Computed values

rVV10 predicts that ordered GeS₀.₅Se₀.₅ in Pmn2₁ has a computed band gap E_g of 0.98 eV. Measurements on GeS0.5Se0.5 (alloy, Pnma) find a band gap of 1.38 eV (polarised absorption and photoreflectance).
HSE06 predicts that elpasolite Cl₆Cs₂NaSm (remark: 4f levels left out) has a computed band gap E_g of 6.40 eV. In experiments on Cl6Cs2NaSm (Fm-3m), the optical gap is 4.71 eV (nanostructure, UV-vis absorption).
r2SCANh gives trirutile-type Bi₂MgO₆ a computed band gap E_g of 0.97 eV. When it is measured, the band gap is 1.61 eV (trirutile).
r2SCAN predicts that In₃Pu in Pm-3m has a computed band gap E_g of 0.00 eV.
HSE06 gives ordered Au₂Te₀.₅Se₂.₅ in I4/m a computed band gap E_g of 0.00 eV.
HSE06 predicts that Cs₂MnS₄Si in Fddd has a computed band gap E_g of 3.73 eV.
revM11 gives Ag₂S₂SiTe₂Zn in C2 a computed band gap E_g of 6.06 eV.
HSE06 predicts that Ca₂GaNRu in P4/mmm has a computed band gap E_g of 0.00 eV.
HSE06 gives CdN₂Ti in P3m1 a computed band gap E_g of 1.69 eV.
HSE06 gives MnPuO4 in Cmmm a computed band gap E_g of 0.79 eV.
r2SCAN predicts that Ir₂O₇Sc₂ in Fd-3m has a computed band gap E_g of 0.00 eV.
r2SCAN gives AsLaS in I4/mmm a computed band gap E_g of 0.00 eV.
PBEsol predicts that TaMnRhPt in Pmmm (spins up-up-down) has a computed band gap E_g of 0.00 eV.
HSE06 gives NaBNH5 in Pbca a computed band gap E_g of 5.55 eV.
HISS gives BaSn₂ in Pnma a computed band gap E_g of 0.45 eV.
r2SCAN+rVV10 gives SiTe₂ in P2₁/c a computed band gap E_g of 0.98 eV.
PBEsol gives MgZn2S2Se in Imm2 a computed band gap E_g of 2.00 eV.
PBEsol gives NbNi₂ in P6₃/mmc a computed band gap E_g of 0.00 eV.
HSE06 gives CeSF in P4/nmm a computed band gap E_g of 2.02 eV. In the lab, it shows a band gap of 2.08 eV (optical absorption edge).
PBEsol predicts that SSnTe in I2₁2₁2₁ has a computed band gap E_g of 0.54 eV.
HSE06 gives CsRbCdGe in Amm2 a computed band gap E_g of 0.48 eV.
r2SCAN+SOC gives AlCuGa₂Ir₄ in Amm2 a computed band gap E_g of 0.00 eV.
HSE06 gives AlB₄N₃P₂ in Fmm2 a computed band gap E_g of 1.48 eV.
HSE06 gives In₂MgO₆Si in I4/m a computed band gap E_g of 2.21 eV.